Computed values

| formula | symmetry | case | functional | remark | result | measured |
|---|---|---|---|---|---|---|
| TaHfSi | I4/mmm | - | DFT (r2SCAN) | - | states at the Fermi level per eV per atom of its element (Hf 5d) 0.45; states at the Fermi level per eV per atom of its element (Ta 5d) 0.52; states at the Fermi level per eV per atom of its element (Si 3p) 0.11 | - |
| SnIn4Ag | Fddd | - | DFT (r2SCAN) | - | resistivity times mean free path along worst axis 11.9 ×10⁻¹⁶ Ω m² | - |
| Co2As2O5 | C2/c | - | r2SCAN+U | - | largest atomic moment 2.55 μB; magnetisation 0.00 T; lead of parallel spins over the best other order -5 meV per magnetic atom | - |
| CrPbLiO4 | Imma | - | r2SCAN+U | - | mean Bader basin volume (Li) 3.6 Å³; mean Bader basin volume (Pb) 14.2 Å³; mean Bader basin volume (Cr) 7.7 Å³; mean Bader basin volume (O) 15.0 Å³ | - |
| K3ZnNO3Cl4 | Pnma | - | DFT (r2SCAN) | - | formation energy -1.57 eV/atom | - |
| C8H8N2O2 | C2/c | at 3 GPa | PBEsol+D3(BJ) | - | electron effective mass 1.61 m_e | - |
| Ba3CeSe7 | Imm2 | - | r2SCAN+rVV10 shifted to the HSE06 gap | - | refractive index at 589 nm (along a) 3.58; refractive index at 589 nm (along b) 3.66; refractive index at 589 nm (along c) 2.99 | - |
| MnSO4F | P-1 | - | r2SCAN+U shifted to the HSE06 gap | - | refractive index at 589 nm (at 16° from b) 1.79; refractive index at 589 nm (at 48° from a) 1.88; refractive index at 589 nm (at 27° from c) 2.02 | - |
| Pb2Ir | Fm-3m | - | hybrid DFT (HSE06) | - | theoretical band gap 0.00 eV | - |
| Hf2GaSi | P21/m | - | DFT (r2SCAN) | - | elastic constant (C46) 31.1 GPa | - |
| In3Pd2CoMg3 | P-62m | - | DFT (r2SCAN) | - | volume 18.1 Å³/atom | - |
| TlAs2O6 | P-31m | - | DFT (r2SCAN) | - | static dielectric constant 13.3 | - |
| PtAlCu10 | P-62m | - | vdW-DF-cx | - | volume 11.9 Å³/atom | - |
| AsPO4 | Pnma | at 300 K | r2SCAN+rVV10 | - | lattice thermal conductivity 4.0 W/(m K); isotopically pure lattice thermal conductivity 4.0 W/(m K); lattice thermal conductivity in 100 nm grains 3.2 W/(m K); lattice thermal diffusivity 1.8 mm²/s; isochoric heat capacity 2.19 MJ/(m³ K); heat capacity weighted anharmonic linewidth percent of frequency 2.0 | - |
| C15 uranium dialuminide | - | - | PET-OMat-S (machine-learned potential) | - | lowest optical phonon at the zone centre (negative if imaginary) 56.44 cm⁻¹ | - |
| β-lead monoxide | - | biaxially strained by -1% in the (100) plane | HSE12 | - | theoretical smallest direct gap 3.554 eV | unstrained PbO (P4/nmm): smallest direct gap 2.84 eV (300 K, optical absorption) |
| AuRh2Y5 | I4/mcm | - | DFT (r2SCAN) | - | states at the Fermi level 0.60 per eV per atom | - |
| monoclinic gallia | - | Ga vacancy | PBE0 | v_Ga(+2) can rearrange into a lower defect; the host may rearrange around v_Ga(+2); v_Ga(+1) can rearrange into a lower defect; the host may rearrange around v_Ga(+1); v_Ga can rearrange into a lower defect | transition level above valence band (+2/+1) 0.74 eV | - |
| Ga2Cu2Pt | C2/m | - | DFT (r2SCAN) | - | states at the Fermi level per eV per atom of its element (Pt 5d) 0.19; states at the Fermi level per eV per atom of its element (Cu 3d) 0.093; states at the Fermi level per eV per atom of its element (Ga 4s) 0.054; states at the Fermi level per eV per atom of its element (Ga 4p) 0.32 | - |
| Sr2Cu3Si | Pmm2 | - | DFT (r2SCAN) | - | plasma frequency 3.59 eV; rms Fermi velocity 4.35 ×10⁵ m/s; resistivity times mean free path 18.7 ×10⁻¹⁶ Ω m²; lowest plasma frequency 2.60 eV; highest plasma frequency 4.27 eV; resistivity times mean free path along best axis 14.6 ×10⁻¹⁶ Ω m² | - |
| CoAs2O6 | P-31m | - | optPBE-vdW | - | shear modulus (Hill average) 70.60 GPa; Young's modulus (Hill average) 183.0 GPa; elastic constant C11 324.5 GPa; elastic constant C12 151.7 GPa; elastic constant C13 70.00 GPa; elastic constant C33 192.5 GPa | - |
| Li3PaZr2S6 | C2/m | - | DFT (r2SCAN) | - | magnetic moment 0.00 μB/atom | - |
| orthorhombic aluminium molybdate | - | O-site C, on the 8d position, fractional coordinates 0.02, 0.18, 0.42 | r2SCAN with HSE06 band edges | further charges may be stable | transition level above valence band (-1/-2) 4.82 eV; transition level below conduction band (-1/-2) 0.47 eV | - |
| CsC | P31m | neutral Cs vacancy (site 2 of 2), 36-atom cell | DFT-PBEsol | - | mean outward shift of the defect site's first shell of neighbours 0.366 Å; largest shift of a host atom 0.644 Å | - |